DFT results

[r²SCAN+U] tetragonal SrMoO4: atomic volume = 14.6 Å3/atom; vs expt.: volume = 14.64 Å³/atom (298 K, diffraction)
[r2SCAN] CePdP (P6_3/mmc, No. 194): atomic volume = 20.4 Å3/atom